| Crystal | Symmetry | System | Theory | α_V/3 (300 K) [ppm/K] | Average Grüneisen parameter at 300 K | C_P(T = 300 K) [J/(mol K)] | Entropy S at T = 298.15 K [J/(mol K)] | measured |
|---|---|---|---|---|---|---|---|---|
| B1 lithium chloride (LiCl) | - | - | PET-OMAD-S (machine-learned potential) | 46.29 | 2.059 | 49.90 | 58.22 | linear thermal expansion coefficient = 44.8 10⁻⁶/K (crystallites supported on Dy2O3/MgO catalyst, from shift of d-values below melting, high-temperature XRD), Grüneisen parameter = 1.821 (rock salt, 295 K, from measured expansion, bulk modulus and Cp, ultrasonic pulse), heat capacity = 48.1 J/(mol K) (300 K), standard entropy = 59 J/(mol K) (cubic) |
| PbF2 | Fm-3m | - | PBEsol | 25.43 | 2.573 | 75.00 | 110.52 | linear thermal expansion coefficient = 29 10⁻⁶/K (cubic, single crystal), Grüneisen parameter = 0.8 (fluorite, low-temperature limit), heat capacity = 17.75 cal/(mol K) (β, 298 K), standard entropy = 114.4 J/(mol K) (β, 298.15 K) |
| B2 ScZn | Pm-3m | - | PBEsol | 11.81 | 1.320 | 49.36 | 71.22 | - |
| KF | Fm-3m | - | PET-OMAD-S (machine-learned potential) | 38.14 | 1.712 | 50.18 | 68.24 | linear thermal expansion coefficient = 31.4 10⁻⁶/K (cubic), Grüneisen parameter = 1.45 (298.15 K, thermodynamic), heat capacity = 49 J/(mol K) (298 K), standard entropy = 66.6 J/(mol K) (298.15 K, evaluated compilation) |
| trigonal AlBaGeH | P3m1 | - | PBEsol | 12.56 | 1.182 | 76.56 | 108.48 | - |
| diamond-cubic Ge | Fd-3m | - | PBEsol | 6.279 | 0.756 | 23.24 | 32.39 | linear thermal expansion coefficient = 6 10⁻⁶/K (diamond, 298 K), Grüneisen parameter = 0.785 (295 K, from compiled thermal expansion), heat capacity = 23.347 J/(mol K) (diamond structure, 298.15 K), standard entropy = 7.432 cal/(mol K) (diamond cubic, 298.15 K) |
| cubic Ag (elemental silver) | Fm-3m | - | PBEsol | 16.66 | 2.442 | 25.31 | 41.20 | linear thermal expansion coefficient = 19.7 10⁻⁶/K (fcc (A1), 273 to 373 K), Grüneisen parameter = 2.4 (300 K, nominal value), heat capacity = 25.2 J/(mol K) (fcc, 293 K), standard entropy = 42.55 J/(mol K) (native silver, 298 K) |
| Al | Fm-3m | - | PBEsol | 19.65 | 2.055 | 23.86 | 26.89 | linear thermal expansion coefficient = 23.6 10⁻⁶/K (wrought), Grüneisen parameter = 2.17 (298 K, from thermal expansion data), heat capacity = 24.3 J/(mol K) (fcc, 298 K), standard entropy = 28.35 J/(mol K) (single crystal, 298.15 K, calorimetry) |
| monoclinic Bi2Se3TeTl2 | Cm | - | PBEsol | 20.02 | 1.722 | 202.72 | 416.00 | - |
| fcc lithium metal (Li) | - | - | PBEsol | 38.45 | 0.832 | 23.58 | 26.72 | Li (Im-3m): linear thermal expansion coefficient = 46 10⁻⁶/K (298 K, CRC Handbook value), Grüneisen parameter = 0.93 (thermal expansion); Li (bcc, Im-3m): heat capacity = 24.86 J/(mol K), standard entropy = 29.12 J/(mol K) (298 K) |
| monoclinic ordered Sc0.5Al0.5N | C2/m | - | LDA | 5.458 | 1.258 | 34.54 | 25.92 | - |
| cubic Ta3V | Fm-3m | - | PET-OMAD-S (machine-learned potential) | 8.388 | 1.784 | 97.80 | 160.84 | - |
| defect chalcopyrite cadmium thiogallate (CdGa2S4) | I-4 | - | PET-OMAD-S (machine-learned potential) | 7.328 | 0.527 | 158.06 | 215.11 | heat capacity = 162 J/(mol K) (300 K), standard entropy = 226.1 J/(mol K) (298 K, heat capacity integration) |
| cubic ordered Zn0.25Hg0.75S | P-43m | - | PBEsol | 4.460 | 0.531 | 46.60 | 80.00 | - |
| rhombohedral C2CaCdO6 | R-3 | - | PET-OMAD-S (machine-learned potential) | 6.263 | 0.690 | 162.7 | 189.5 | - |
| rock-salt cesium fluoride (CsF) | Fm-3m | under an applied pressure of 3 GPa | PET-OMAD-S (machine-learned potential) | 19.50 | 1.386 | 49.30 | 86.80 | CsF (Fm-3m) at ambient pressure: linear thermal expansion coefficient = 32 10⁻⁶/K (295 K), Grüneisen parameter = 1.49 (expansion), heat capacity = 51.1 J/(mol K) (298 K), standard entropy = 93 J/(mol K) (298 K) |